Calculated properties

Compound & Symmetry & System & Method & Average volume per atom [Å^3/atom] & expt. \\
\hline
FeGe2 & I4/mcm & - & DFT-r2SCAN & 14.4 & - \\
15R-SiC & R3m & at 5 GPa & MEAM (force field) & 10.1 & SiC (P3m1) at ambient pressure: volume = 10.33 Å³/atom (diffraction) \\